DFT results

Lu2CdO4 (Fd-3m, cubic) was studied in a hybrid's calculation of manganese's light (HSE06 ΔSCF on r²SCAN+U's structure, scaled to measurement), where its Mn²⁺ emission energy equals 2.549 eV. Within a hybrid's calculation of manganese's light (HSE06 ΔSCF on r²SCAN+U's structure, scaled to measurement), diopside (CaMgSi2O6) (C2/c, monoclinic) is found to have a Mn²⁺ emission energy of 1.82 eV.